## calcium tungstate [I4₁/a]
optB88-vdW results
remark: without LO-TO splitting
top zone-centre optical mode: 896 1/cm
observed: highest zone-centre phonon = 912 cm⁻¹ (scheelite, quoted from earlier observation)

## Pt₂AgAu₅ [I4/mmm], -3% uniaxial strain along [110]
PET-OMAD-S (machine-learned potential) results
remark: without LO-TO splitting
top zone-centre optical mode: 181 1/cm

## NbMoW₁₀ [P-1]
PET-MAD-S 1.6 (machine-learned potential) results
remark: without LO-TO splitting
top zone-centre optical mode: 238 1/cm

## Sr₃MoO₆ [P2₁/c]
DFT-r2SCAN results
remark: without LO-TO splitting
top zone-centre optical mode: 767 1/cm